DFT results

| Formula | Space group | System | Method | Remark | Result | expt. |
|---|---|---|---|---|---|---|
| InOCl/ZrSe3 heterobilayer | - | - | r2SCAN+rVV10 with HSE06 band edges | this method failed a lab check: barrier for holes | VBM of the bottom layer relative to the top layer 2.94 eV | - |
| In2Se2S | I41md, No. 109 | - | r2SCAN and r2SCAN+rVV10 | signs depend on the cell's orientation | electro-optical coefficient r33 -2.53 pm/V; electro-optical coefficient r13 0.81 pm/V; electro-optical coefficient r51 -0.20 pm/V | - |
| Mg8Ir4B | Fd-3m, No. 227 | - | DFT (r2SCAN) | - | mean Bader basin volume V_Bader of Mg 6.7 Å³; mean Bader basin volume V_Bader of Ir 41.1 Å³; mean Bader basin volume V_Bader of B 6.7 Å³ | - |
| LaPtSn2 | P21/m, No. 11 | - | DFT (r2SCAN) | - | single-crystal elastic constant C46 5.3 GPa | - |
| VMoGe4 | Cmmm, No. 65 | 1/1 SL | DFT (LDA) | - | formation enthalpy -0.24 eV per atom | - |
| LiAlGeSiN4 | I-4 | - | G0W0 with spin-orbit coupling | - | calculated band-gap energy 5.13 eV | - |
| Zn3Mo2O9 | P21/m, No. 11 | - | r2SCAN+U | - | V/N 14.6 Å^3/atom | volume = 14.68 Å³/atom (diffraction) |
| Ta5GaSi2 | I4/mcm | neutral Ta vacancy (4-fold site), 32-atom cell | DFT (r2SCAN) | - | DOS near EF (about ±0.4 eV) 0.370 states/eV per atom | - |
| CsSr2OsO5 | Immm, No. 71 | - | DFT (r2SCAN) | - | V/N 15.9 Å^3/atom | - |
| SrAl2Sb2O7 | R32 | Te on Sb's site | hybrid DFT (HSE06) | - | (2−/3−) level relative to the valence band maximum 4.22 eV; (2−/3−) level's depth below the conduction band minimum 0.16 eV | - |
| ScAuGe | P63mc | - | MS-PBEl | - | V/N 18.6 Å^3/atom | volume = 18.34 Å³/atom (diffraction) |
| TiPd7Cu4 | P-3m1, No. 164 | - | DFT (r2SCAN) | - | real relative permittivity (n² − k²) at 633 nm -11; imaginary dielectric function ε2(633 nm) 29 | - |
| Sr3CrSb2O9 | P-3m1, No. 164 | - | r2SCAN+U | - | volume scaling exponent of the magnetic moment 0.07; K 159 GPa | - |
| Cs2BaThS4 | P2/m, No. 10 | - | r2SCAN+rVV10 shifted to the HSE06 gap | - | refractive index n (λ → ∞) 2.10; high-frequency dielectric constant ε∞ 4.39; 589 nm refractive index 2.19; birefringence in the long-wavelength limit 0.085; birefringence at 589 nm 0.105; Abbe number 15 | - |
| K2NaBi | F-43m, No. 216 | - | MACE-MPA-0 (machine-learned potential) | - | lowest ω_opt(Γ) (< 0 if imaginary) 64.35 cm⁻¹ | - |
| CsLiPuBr6 | P-31c, No. 163 | - | r2SCAN+rVV10 | - | magnitude of ms(Pu) with SOC 3.81 μ_B; net spin moment with SOC 3.86 μB per formula unit | - |
| Zn3(BO3)(PO4) | Cm | at 600 K | DFT (r2SCAN) | - | percentage ratio of third-order to harmonic forces under classical thermal sampling 20; four-phonon share of heat-carrying phonon scattering in per cent 35; percentage contribution of tunneling to thermal conductivity 59 | - |
| Cd2MgSeTe2 | Imm2, No. 44 | - | DFT (r2SCAN) | - | electron effective mass 0.13 m₀ | - |
| K3AlSb2 | Ibam | - | DFT (r2SCAN) | - | formation enthalpy -0.58 eV per atom | - |
| hcp Li | P63/mmc | - | DFT (r2SCAN) | - | ρλ product along the least favorable axis 10.3 ×10⁻¹⁶ Ω m² | - |
| Ba2YInSe5 | Cmc21, No. 36 | conduction-band electrons | r2SCAN+SOC | - | largest ratio of power factor to scattering time at room temperature 2.3 ×10¹⁰ W/(m K² s); largest ratio of power factor to scattering time at 600 K 7.5 ×10¹⁰ W/(m K² s); largest ratio of power factor to scattering time at 900 K 14 ×10¹⁰ W/(m K² s) | - |
| tetragonal SrNb4O6 (001) deposited on hexagonal BaAgP (10-10) | - | - | r2SCAN+rVV10 | - | d_min (film–substrate) 2.41 angstrom; potential step due to the interface dipole -0.698 eV | - |
| V3W5 | Im-3m | - | HISS | - | calculated band-gap energy 0.00 eV | - |
| InAlRuO6 | P-31c, No. 163 | for T = 300 K | DFT (r2SCAN) | metallic, and in good metals electrons carry most of the heat; the lattice part leaves out scattering by electrons, so may be too high | lattice thermal conductivity (kL) 9.5 W/m-K; kL (no isotope scattering) 9.5 W/m-K; lattice thermal conductivity including grain-boundary scattering (100 nm grains) 5.9 W/m-K; lattice thermal diffusivity 3.4 mm²/s; volumetric heat capacity at constant volume 2.80 MJ/(m³ K); heat-capacity-weighted anharmonic phonon linewidth as a percentage of frequency 1.4 | - |